DFT results

Task: estimate the DFT-r2SCAN result for NaRaY(BO<sub>3</sub>)<sub>2</sub> [R-3, No. 148].
Answer: Na-site V<sub>zz</sub> 2.29 ×10²¹ V/m², Na quadrupolar asymmetry parameter η<sub>Q</sub> 0.00, absolute value of the nuclear quadrupole coupling constant of sodium 5.75 MHz, Na NQR frequency ν<sub>NQR</sub> (highest line) 2.87 MHz, Ra-site V<sub>zz</sub> 23.8 ×10²¹ V/m² and Ra quadrupolar asymmetry parameter η<sub>Q</sub> 0.00

Task: estimate the r²SCAN+rVV10 result for Li<sub>3</sub>Sr<sub>2</sub>PaSe<sub>6</sub> [C2/m, No. 12].
Answer: Pa 6d orbital occupancy per atom 2.8, Pa 5f orbital occupancy per atom 1.7, occupied Pa 5f band centre relative to the VBM -0.79 eV, Se 4p orbital occupancy per atom 4.9 and occupied Se 4p band centre relative to the VBM -1.39 eV

Task: estimate the r²SCAN+U result for Y<sub>3</sub>Ga<sub>3</sub>Cr<sub>2</sub>O<sub>12</sub> [Ia-3d, No. 230].
Answer: K<sub>0</sub> 177 GPa

Task: estimate the DFT-r2SCAN result for Mn<sub>2</sub>FeNiB<sub>4</sub> [Pmma, No. 51].
Answer: K<sub>0</sub> 229 GPa

Q: What does DFT-r2SCAN give for BaLa2BeO5 [P21/c]?
A: The conduction-band effective mass is 3.10 m₀.

Q: What does DFT-r2SCAN give for Rb<sub>2</sub>NaInO<sub>3</sub> [Cmme, No. 67]?
A: The volume per atom is 19.4 Å3/atom.

Task: estimate the r²SCAN+rVV10 result for the 121Sb Mössbauer resonance in Au<sub>4</sub>Bi<sub>3</sub>Sb [Pm-3m, No. 221].
Answer: Sb isomer shift δ (vs. InSb) -2.27 mm/s and eQV_zz(Sb) 0.00 mm/s

Q: What does DFT-r2SCAN give for Pd<sub>7</sub>SnBi<sub>2</sub>P<sub>2</sub> [I4/mmm, No. 139]?
A: The Sn-site V<sub>zz</sub> is 3.86 ×10²¹ V/m², the Sn quadrupolar asymmetry parameter η<sub>Q</sub> is 0.00, the Bi-site V<sub>zz</sub> is -12.0 ×10²¹ V/m², the Bi quadrupolar asymmetry parameter η<sub>Q</sub> is 0.00, the absolute value of the nuclear quadrupole coupling constant of bismuth is 122 MHz and the Bi NQR frequency ν<sub>NQR</sub> (highest line) is 20.4 MHz.

Task: estimate the r²SCAN0 result for BaTe4O9 [C2/c].
Answer: lattice parameter along the a axis 19.594 Å, b 4.541 Å, c-axis length 23.180 Å and β 113.57 degrees

Task: estimate the BEEF-vdW result for Hf<sub>3</sub>ZrN [Pm-3m, No. 221] (remark: without LO-TO splitting).
Answer: highest optical phonon frequency at Γ 463 cm-1

Q: What does DFT-PBEsol give for SiS2 [Pna21] (+0.75% biaxial strain in the (001) plane) (remark: without LO-TO splitting)?
A: The highest optical phonon frequency at Γ is 560 cm-1.
In the lab, unstrained SiS2 (bulk chain structure of edge-sharing tetrahedra, Ibam) shows a highest zone-centre phonon of 630 cm⁻¹ (Raman).

Q: What does DFT-r2SCAN give for Sr<sub>3</sub>MgPtO<sub>6</sub>(11-20) [R-3c, No. 167] (2 Sr termination above 2 O, from the bulk band edges)?
A: The CBM depth below vacuum is 0.06 eV.

Task: estimate the DFT-r2SCAN result for RbSr<sub>2</sub>PuO<sub>5</sub> [Immm, No. 71].
Answer: m<sub>h</sub>* (∥ a) 1.5 m₀, m<sub>h</sub>* along c 9.3 m₀ and hole effective mass along the b axis 31 m₀

Q: What does DFT-r2SCAN give for Cs<sub>2</sub>Zn<sub>2</sub>Si<sub>8</sub>O<sub>19</sub> [C2, No. 5]?
A: The average partial charge on cesium by Bader partitioning is 0.88 e, the average partial charge on zinc by Bader partitioning is 1.36 e, the average partial charge on silicon by Bader partitioning is 3.35 e and the average partial charge on oxygen by Bader partitioning is -1.65 e.

Q: What does DFT-r2SCAN give for HfTi<sub>2</sub>Pd<sub>2</sub> [I4/mmm, No. 139] (remark: metallic, and in good metals electrons carry most of the heat)?
A: The B/G is 3.02, the longitudinal sound velocity is 4.69 km/s, the speed of sound (transverse waves) is 2.25 km/s, the average acoustic velocity is 2.53 km/s, the T<sub>D</sub> is 295 K and the theoretical minimum κ<sub>L</sub> is 0.78 W/m·K.

Q: What does DFT-PBEsol give for BaSrSn<sub>2</sub>N<sub>4</sub> [I-4, No. 82] (uniaxial [110] strain of +1%)?
A: The volume per atom is 17.5 Å3/atom.